Calculated properties

According to r2SCAN meta-GGA, monoclinic beta-MoO3 (at T = 600 K) has a 50% thermal conductivity accumulation frequency of 119 cm⁻¹ and a 90% thermal conductivity accumulation frequency of 700 cm⁻¹.
At the DFT (PBEsol) level, monoclinic Ga6PAs5 (#5) shows a bulk elastic modulus of 72 GPa.
According to r2SCAN meta-GGA, orthorhombic Ti5Sb3 (#62) has a Ti 3d PDOS per atom integrated over occupied states of 3.0, a band center ε_3d − E_F of occupied Ti states of -1.70 eV, a Sb 5s PDOS per atom integrated over occupied states of 1.5, a band center ε_5s − E_F of occupied Sb states of -10.50 eV, a Sb 5p PDOS per atom integrated over occupied states of 3.8 and a band center ε_5p − E_F of occupied Sb states of -3.87 eV.
According to r2SCAN meta-GGA, Cr2AlC MAX phase (P63/mmc) has a volume per atom of 11.3 Å³/atom.
At the r2SCAN + spin-orbit coupling level, electrons in orthorhombic Ag2S (#63) shows a (PF/τ)_max (300 K) of 9.8 ×10¹⁰ W/(m K² s), a (PF/τ)_max (600 K) of 35 ×10¹⁰ W/(m K² s) and a (PF/τ)_max (900 K) of 68 ×10¹⁰ W/(m K² s).
According to r2SCAN meta-GGA, CsPtIO6 (P312) has a volume per atom of 17.8 Å³/atom.
According to r2SCAN meta-GGA, monoclinic Y4PdBi (#11) has an Y 4d PDOS per atom integrated over occupied states of 2.0, a band center ε_4d − E_F of occupied Y states of -1.60 eV, a Pd 4d PDOS per atom integrated over occupied states of 9.2, a band center ε_4d − E_F of occupied Pd states of -3.72 eV, a Bi 6s PDOS per atom integrated over occupied states of 1.6 and a band center ε_6s − E_F of occupied Bi states of -11.35 eV.
According to r2SCAN meta-GGA, Pd8In2Sn (Immm) has a worst-axis resistivity scaling figure of merit ρ_0 × λ of 14.7 ×10⁻¹⁶ Ω m².
According to r2SCAN+rVV10, monoclinic La4BiAs2P (#10) has a shear elastic modulus of 40.8 GPa, a modulus of elasticity of 102 GPa, a negative ratio of transverse to axial strain of 0.25, a mass per unit volume of 6.40 g cm⁻³, a bulk modulus under hydrostatic loading of 67.4 GPa and an A_U of 0.93.
According to r2SCAN and r2SCAN+rVV10, orthorhombic Te2SO7 (#31) (remark: signs depend on the cell's orientation) has an ionic Pockels tensor component r33^ion of -9.25 pm/V, an ionic Pockels tensor component r23^ion of -5.60 pm/V, an ionic Pockels tensor component r13^ion of -4.81 pm/V, an ionic Pockels tensor component r42^ion of -2.19 pm/V and an ionic Pockels tensor component r51^ion of 0.77 pm/V.
According to r2SCAN meta-GGA, tetragonal V3Cr2Rh (#123) has a N(E_F) of 0.84 per eV per atom.
At the HSE06 hybrid DFT level, monoclinic CuMg5Cl12 (#12) shows a calculated bandgap of 2.75 eV.
According to r2SCAN + spin-orbit coupling, monoclinic ordered ZrSe0.5S1.5 (#12) (remark: The undoped crystal's own electrons and holes change the coefficient by 10 μV/K or more up to 10¹⁹ per cm³ at 900 K, and the second set's often at heavier doping and lower temperature too. Those values hang on the gap, and on giving electrons and holes the same relaxation time. r2SCAN usually makes a gap too narrow. HSE06 gives these bands a gap of 1.26 eV) has an undoped Seebeck coefficient along the best-conducting direction at 600 K of -90 μV K⁻¹, an undoped Seebeck coefficient along the best-conducting direction at 900 K of -113 μV K⁻¹, an undoped Seebeck coefficient along the second-best conducting direction at 600 K of -371 μV K⁻¹, an undoped Seebeck coefficient along the second-best conducting direction at 900 K of -290 μV K⁻¹, a thermopower S at 600 K (undoped, direction of third-highest electrical conductivity) of -64 μV K⁻¹ and a thermopower S at 900 K (undoped, direction of third-highest electrical conductivity) of -44 μV K⁻¹.
At the r2SCAN meta-GGA level, triclinic BaSc2Te4O12 (#2) shows a maximum first-shell bond length around scandium of 2.214 angstrom.
According to r2SCAN meta-GGA, tetragonal Ag3Zn12Al (#123) has a real dielectric function ε_1(633 nm) of -32 and an ε_2 at 633 nm of 13.
According to DFT (PBEsol), rhombohedral ordered Rb0.5K0.5H (#160) has a softest optical mode frequency at q = 0 (negative if unstable) of 61.12 cm⁻¹, a mean clamped-ion dielectric constant of 2.925, a mean long-wavelength refractive index of 1.710 and a birefringence (n_e − n_o) of 0.020.
According to r2SCAN meta-GGA, rhombohedral CoAlO3 (#148) has a mass per unit volume of 5.22 g cm⁻³, an energy relative to competing phases of 49 meV/atom and an atomisation energy per atom of 5.64 eV per atom.
At the r2SCAN meta-GGA level, cubic Li2CdSi (#225) shows a bulk elastic modulus of 45 GPa.
According to r2SCAN meta-GGA, triclinic SrCaB5O9Cl·H2O (#1) has a hole mass 16° off [01−1] of 2.0 mₑ, a hole mass 19° off [011] of 8.1 mₑ and a hole effective mass at 9° from the normal to the bc plane of 27 mₑ.
At the r2SCAN meta-GGA level, monoclinic Mg4Ga5Al2 (#10) shows a shear elastic modulus of 21.0 GPa, a modulus of elasticity of 56.4 GPa, a negative ratio of transverse to axial strain of 0.34, a mass per unit volume of 4.13 g cm⁻³, a bulk modulus under hydrostatic loading of 58.8 GPa and an A_U of 0.08.
At the r2SCAN meta-GGA level, CaCo5P3 (Cmcm) (remark: metallic, and in good metals electrons carry most of the heat) shows a K/G of 1.76, a longitudinal elastic wave velocity (v_l) of 7.02 km/s, a sound velocity v_T (shear mode) of 3.99 km/s, an average sound velocity of 4.43 km/s, a Debye temperature θ_D of 566 K and a κ_L,min of 1.5 W/(m K).
At the r2SCAN meta-GGA level, monoclinic Mg2Pb4Se5I (#10) (near pair) (remark: doubtful: the cells may differ in a second way, such as a distortion that only some of them made, so their differences needn't come from the stated change) shows a pair interaction energy E_int (negative values indicate attraction) of -0.221 eV.
In the lab, C8H4Cl2CuN2S4 (C2/m) shows a volume of 14.65 Å³/atom (298 K, diffraction). According to r2SCAN+rVV10, monoclinic C8H4Cl2CuN2S4 (#12) has a volume per atom of 13.9 Å³/atom.
According to r2SCAN+U, orthorhombic Nb3VO6 (#20) has a calculated bandgap of 0.00 eV.
According to HSE06 hybrid DFT, tetragonal AgMg2AlSe4 (#121) has a calculated direct gap E_g^dir of 2.95 eV and a calculated E_g (with SOC) of 2.89 eV.
At the r2SCAN meta-GGA level, zircon-type ScVO4 (I41/amd) (-1.2% uniaxial strain along [001]) shows a median of the optical transition energies of 6.881 eV, an elastic strain energy of 1.482 meV/atom and a uniaxial stress (+ tensile, − compressive) of -3.193 GPa.
According to r2SCAN+rVV10, tetragonal BaAl2S4 (#125) (at T = 600 K) has an a-axis lattice thermal conductivity of 1.4 W/(m K), a κ_ph ∥ b of 1.4 W/(m K) and a κ_lat (c axis) of 5.6 W/(m K).
According to r2SCAN + spin-orbit coupling, rhombohedral Mn3PtTe8 (#166) has an orbital magnetic moment of manganese with spins along the a axis of 0.046 μB.
According to r2SCAN+U+rVV10, triclinic RbK2TiBr6 (#1) has a V_zz at the Rb nucleus of 1.45 ×10²¹ V/m², a η_Q(Rb) of 0.26, a magnitude of the Rb quadrupole coupling constant of 4.69 MHz, a highest-frequency Rb NQR line of 2.37 MHz, a V_zz at the Ti nucleus of 8.83 ×10²¹ V/m² and a η_Q(Ti) of 0.07.
At the r2SCAN+rVV10 level, cubic La3SCl3 (#214) shows a calculated bandgap of 0.00 eV.
At the r2SCAN+rVV10 level, hexagonal MoTe2 (0001) with a tetragonal CsN3 (112) overlayer shows an interfacial work of separation of 0.264 J m⁻², a smallest cross-interface atomic separation of 3.57 angstrom and an interface dipole Δ of -0.470 eV.
At the HSE06 + spin-orbit coupling level, holes in triclinic MgMoO4·H2O (#2) (remark: The holes are so heavy that they may hop rather than move in bands, which the calculation assumes) shows a (PF/τ)_max (300 K) of 9.6 ×10¹⁰ W/(m K² s), a (PF/τ)_max (600 K) of 11 ×10¹⁰ W/(m K² s) and a (PF/τ)_max (900 K) of 11 ×10¹⁰ W/(m K² s).